| Formula | Symmetry | System | experiment | Theory | Remark | Result |
|---|---|---|---|---|---|---|
| anatase TiO₂ | - | pressure: 4.5 GPa | TiO2 (anatase, I41/amd) at ambient pressure: smallest direct gap 3.5 eV | HSEsol | - | calculated direct band gap 3.890 eV |
| Fr₂MgSnTe₄ | Fddd | - | - | r2SCAN+rVV10 | - | volume 44 A^3/atom |
| V2PAsS6 | Cm | sheet, 2 layers | - | PBE+D3(BJ) | - | cleavage energy Ecl 0.4 J m⁻² |
| BeGa2O4 | Fd-3m | - | - | r2SCAN meta-GGA | - | volume 9 A^3/atom |
| K₂AsH | Cmcm | - | - | HSE06 hybrid DFT | - | calculated band gap 1.9 eV |
| CaN₂ | I4/mmm | - | - | r2SCAN meta-GGA | - | density ρ 2.92 g/cm^3; signed distance to the hull of all other phases (positive above) -71 meV atom⁻¹; cohesion energy 4.53 eV atom⁻¹ |
| Li₃PH(BH₄) | Cm | - | - | G0W0@r2SCAN (without spin-orbit coupling, for such light atoms) | - | calculated spin-orbit-corrected G0W0 minimum direct gap 4.88 eV; calculated energy difference between the lowest direct and fundamental quasiparticle gaps (G₀W₀ including spin–orbit coupling) 0.92 eV |
| K2CuNbS4 | Fddd | - | - | r2SCAN+rVV10 | - | density ρ 2.94 g/cm^3; signed distance to the hull of all other phases (positive above) -5 meV atom⁻¹; cohesion energy 4.36 eV atom⁻¹ |
| Rb3Er(PO4)2 | P-3m1 | - | - | HSE06 hybrid DFT | 4f levels left out | calculated band gap 6.7 eV |
| CoW2 | Fm-3m | - | - | DFT (PBE) | without LO-TO splitting | highest Γ-point phonon frequency 183 cm⁻¹ |
| cubic SrF₂ | - | pressure: 3 GPa | SrF2 (Fm-3m) at ambient pressure: volume 16.26 Å³/atom (diffraction) | DFT-LDA | - | volume 15 A^3/atom |
| GdAg₂ | Imma | - | - | r2SCAN meta-GGA | - | maximum magnetic moment on an individual atom 7.28 μB; magnetization 1.34 T; magnitude of the spin polarization at the Fermi level 10 %; E(lowest non-FM order) − E(FM) 4 meV per magnetic atom |